Task: estimate the GGA-PBE result for CaCN2 (space group R-3m).
Answer: electron band mass 0.62 mₑ

Q: What does GGA-PBE give for GaAlN2 (space group R3m)?
A: The electron band mass is 0.23 mₑ.

Task: estimate the vdW-DF-cx result for delafossite CuInO2 (space group R-3m) (remark: doubtful: the gap is so narrow that the bands may be inverted).
Answer: electron band mass 0.44 mₑ

Task: estimate the LAK result for ZnTe (space group F-43m) (-3.6% biaxial strain in the (001) plane).
Answer: electron band mass 0.12 mₑ
Experimentally, unstrained ZnTe (F-43m) has an electron mass of 0.13 m_e.

Q: What does LAK give for GeZrTi2O8 (space group Imm2)?
A: The electron band mass is 1.04 mₑ.

Task: estimate the GGA-PBE result for InAl3Sb2As2 (space group P-4m2).
Answer: electron band mass 0.08 mₑ

Task: estimate the GGA-PBE result for O3-NaCoO2.
Answer: electron band mass 1.12 mₑ

Q: What does GGA-PBE give for ordered AlP0.5As0.5 (space group P3m1) (-2.4% (11-20) biaxial strain)?
A: The electron band mass is 0.33 mₑ.

Q: What does GGA-PBEsol give for Ge2SnTiO6 (space group P4/mmm)?
A: The electron band mass is 0.28 mₑ.

Task: estimate the vdW-DF-cx result for CuGaS2 (space group R-3m).
Answer: electron band mass 0.32 mₑ
In experiments on CuGaS2 (I-42d), the electron mass is 0.13 m_e (phase-shift-difference).

Q: What does GGA-PBEsol give for Cs3NbO8 (space group I-42m)?
A: The electron band mass is 1.73 mₑ.

Task: estimate the GGA-PBE result for Pb2ZrSnO6 (space group Pmm2) (ε_[100] = +1.5%, uniaxial).
Answer: electron band mass 0.36 mₑ

Q: What does DFT-LDA give for BaCuSF (space group P4/nmm)?
A: The electron band mass is 0.48 mₑ.

Task: estimate the DFT-LDA result for MoSeTe (space group R3m).
Answer: electron band mass 0.50 mₑ

Task: estimate the PBE+D3(BJ) result for AlAs (ε_[001] = +1%, uniaxial).
Answer: electron band mass 0.31 mₑ
As measured, unstrained AlAs (zincblende, F-43m) has an electron mass of 0.35 m_e (300 K).

Task: estimate the DFT-LDA result for YScN2 (space group P3m1) (constrained to the YAlN2 lattice).
Answer: electron band mass 0.58 mₑ